Calculated properties

Zr3Zn [Pm-3m] was studied in r²SCAN+rVV10, where its volume equals 20.2 Å³ per atom. InAgSe2 [P2/m] was studied in DFT-PBEsol, where its volume equals 24.2 Å³ per atom. In the lab, InAgSe2 (I-42d) shows a volume of 27.27 Å³/atom (diffraction).